First-principles data

crystal, space group, case, functional, result, experiment
Li2AuSn, F-43m, at 16 GPa, DFT-PBEsol, lowest zone-center optical phonon frequency (negative if imaginary) 168.7 1/cm; coefficient of linear expansion at 300 K averaged over the three principal axes 8.315 10⁻⁶/K; mode-averaged Grüneisen parameter at T = 300 K 1.368; isobaric heat capacity at 300 K 87.44 J/(mol K); S at 298.15 K 113.08 J/(mol K), -
MgRhB4, "Cmmm, No. 65", -, "PBEsol, quasi-harmonic to first order, at constant pressure, with the electrons' part, if any", molar heat capacity Cp at 300 K using the PBEsol functional 102.0 J/(mol K), -
CaMgU2O8, "C2/m, No. 12", -, "PBEsol, quasi-harmonic to first order, at constant pressure", molar heat capacity Cp at 300 K using the PBEsol functional 241 J/(mol K), -
Hf2Cd, "I4/mmm, No. 139", -, PET-OMAD-S (machine-learned potential), lowest zone-center optical phonon frequency (negative if imaginary) 86.28 1/cm; coefficient of linear expansion at 300 K averaged over the three principal axes 24.99 10⁻⁶/K; CTE perpendicular to c at 300 K 17.12 10⁻⁶/K; linear thermal expansion coefficient parallel to the c axis at 300 K 40.73 10⁻⁶/K; mode-averaged Grüneisen parameter at T = 300 K 3.224; isobaric heat capacity at 300 K 78.51 J/(mol K), -
spinel ZIS (ZnIn2S4), -, -, "PBEsol, harmonic, at constant volume", harmonic Cv(298 K) from PBEsol 160.3 J/(mol K), -
L12 LaPd3, -, -, DFT-PBEsol, coefficient of linear expansion at 300 K averaged over the three principal axes 13.08 10⁻⁶/K; mode-averaged Grüneisen parameter at T = 300 K 2.283; isobaric heat capacity at 300 K 100.36 J/(mol K); S at 298.15 K 163.96 J/(mol K), -
LiFe3NiP12, "R-3, No. 148", -, "PBEsol, quasi-harmonic to first order, at constant pressure, with the electrons' part, if any", molar heat capacity Cp at 300 K using the PBEsol functional 362 J/(mol K), -
fluorite-type copper dialuminide (CuAl2), -, -, PET-OMAD-S (machine-learned potential), lowest zone-center optical phonon frequency (negative if imaginary) 260.1 1/cm; coefficient of linear expansion at 300 K averaged over the three principal axes 12.38 10⁻⁶/K; mode-averaged Grüneisen parameter at T = 300 K 1.543; isobaric heat capacity at 300 K 68.58 J/(mol K); S at 298.15 K 76.80 J/(mol K), "CuAl2 (I4/mcm): linear thermal expansion coefficient 16.1 10⁻⁶/K, heat capacity 73.56 J/(mol K) (290 to 373 K, mean over 17-100 C)"
Ir3In3Pb4, "Im-3m, No. 229", -, "a learned potential, quasi-harmonic to first order, at constant pressure, on a structure that the potential relaxed and DFT didn't", constant-pressure heat capacity at 300 K from a machine-learning potential 249 J/(mol K), -
lithium sodium sulfate (NaLiSO4), "P-3, No. 147", -, "a learned potential, harmonic, on a structure that the potential relaxed and DFT didn't", "upper-to-lower edge frequency ratio of the lowest phonon band gap (machine-learning potential, 1 if no gap) 1.21; ZPE (MLIP) 88.4 meV/atom; vibrational entropy at 298 K by a learned potential 140.7 J/(mol K)", -
ThZn4, "I4/mmm, No. 139", -, "PBEsol, harmonic", "S_vib (298 K, PBEsol) 195.5 J/(mol K); lowest cell-doubling zone-boundary phonon frequency from PBEsol (imaginary frequencies given as negative) 13 1/cm; GGA-PBEsol frequency of the top Gamma-point phonon excluding the LO shift 234 1/cm; PBEsol mean phonon frequency ⟨ω⟩ 135 1/cm; PBEsol zero-point energy 25.0 meV/atom; upper bound over lower bound of the lowest phononic bandgap from DFT-PBEsol (taken as 1 without a gap) 1.1", -
zinc-blende GaP, F-43m, -, DFT-PBEsol, coefficient of linear expansion at 300 K averaged over the three principal axes 4.907 10⁻⁶/K; mode-averaged Grüneisen parameter at T = 300 K 0.697; isobaric heat capacity at 300 K 43.76 J/(mol K); S at 298.15 K 52.40 J/(mol K), "linear thermal expansion coefficient 5.3 10⁻⁶/K (cubic), Grüneisen parameter 0.76 (high-temperature value, thermal expansion), heat capacity 43.2 J/(mol K) (300 K), standard entropy 52.33 J/(mol K) (298 K)"
Na5C2H3Cl5, "P2/m, No. 10", -, "a learned potential, harmonic, at constant volume, on a structure that the potential relaxed and DFT didn't", MLIP harmonic CV(298 K) 268 J/(mol K), -
ordered In0.5Al0.5P, "P3m1, No. 156", -, DFT-PBEsol, lowest zone-center optical phonon frequency (negative if imaginary) 72.24 1/cm; coefficient of linear expansion at 300 K averaged over the three principal axes 3.354 10⁻⁶/K; CTE perpendicular to c at 300 K 3.340 10⁻⁶/K; linear thermal expansion coefficient parallel to the c axis at 300 K 3.382 10⁻⁶/K; mode-averaged Grüneisen parameter at T = 300 K 0.480; isobaric heat capacity at 300 K 43.52 J/(mol K), -
LiBeN, "P21/c, No. 14", -, "a learned potential, harmonic, on a structure that the potential relaxed and DFT didn't", "upper-to-lower edge frequency ratio of the lowest phonon band gap (machine-learning potential, 1 if no gap) 1.01; ZPE (MLIP) 102.8 meV/atom; vibrational entropy at 298 K by a learned potential 29.4 J/(mol K)", -
Heusler HfPd2In, -, -, PET-OMAD-S (machine-learned potential), lowest zone-center optical phonon frequency (negative if imaginary) 91.39 1/cm; coefficient of linear expansion at 300 K averaged over the three principal axes 13.34 10⁻⁶/K; mode-averaged Grüneisen parameter at T = 300 K 2.567; isobaric heat capacity at 300 K 100.28 J/(mol K); S at 298.15 K 173.84 J/(mol K), -
rock-salt BaSe, Fm-3m, -, "a learned potential, quasi-harmonic to first order, at constant pressure, on a structure that the potential relaxed and DFT didn't", constant-pressure heat capacity at 300 K from a machine-learning potential 49.6 J/(mol K), -
MgRh4Al3, "P4/mmm, No. 123", -, "r2SCAN, harmonic, at constant volume", harmonic phonon specific heat Cph at 298 K using the r2SCAN functional 176.8 J/(mol K), -
K7NaSe3, "P63mc, No. 186", element: K, "r2SCAN+rVV10, harmonic", "ratio of the frequencies just above and just below the lowest phonon gap in r2SCAN (1 for a gapless spectrum) 1; r2SCAN-calculated energy of zero-point motion 17.6 meV/atom; phonon entropy at 298 K calculated with r2SCAN 520 J/(mol K); centroid of the K-projected phonon DOS calculated with r2SCAN 95 1/cm; force constant averaged over K atoms (DFT, r2SCAN with dispersion) 25 N/m; RMS displacement of K along one axis at 0 K (r2SCAN) 0.0756 Å", -
HgInSbTe, "Pmm2, No. 25", -, "PBEsol, quasi-harmonic to first order, at constant pressure, with the electrons' part, if any", molar heat capacity Cp at 300 K using the PBEsol functional 98.0 J/(mol K), -
KTaO3, Pm-3m, -, DFT-PBEsol, coefficient of linear expansion at 300 K averaged over the three principal axes 6.681 10⁻⁶/K; mode-averaged Grüneisen parameter at T = 300 K 1.550; isobaric heat capacity at 300 K 101.90 J/(mol K); S at 298.15 K 109.55 J/(mol K), "linear thermal expansion coefficient 6.8 10⁻⁶/K (single crystal), Grüneisen parameter 1.4 (cubic perovskite, 298 K), heat capacity 100 J/(mol K) (powder, 303.15 K, differential scanning calorimetry)"
Cu3Sc2GaO6, "C2/m, No. 12", -, PET-OMAD-S (machine-learned potential), coefficient of linear expansion at 300 K averaged over the three principal axes 2.854 10⁻⁶/K; mode-averaged Grüneisen parameter at T = 300 K 0.440; isobaric heat capacity at 300 K 236.9 J/(mol K); S at 298.15 K 263.2 J/(mol K), -
Sr2MoWO8, "I-4, No. 82", -, DFT-PBEsol, "orientationally averaged electronic relative permittivity εr,∞ 3.696; coefficient of linear expansion at 300 K averaged over the three principal axes 12.09 10⁻⁶/K; mode-averaged Grüneisen parameter at T = 300 K 1.172; isobaric heat capacity at 300 K 233.3 J/(mol K); S at 298.15 K 277.9 J/(mol K); orientationally averaged refractive index in the long-wavelength limit 1.923", -
PaZrTc2, "Fm-3m, No. 225", -, "r2SCAN, quasi-harmonic to first order, at constant pressure", heat capacity at constant pressure at 300 K (r2SCAN) 99.2 J/(mol K), -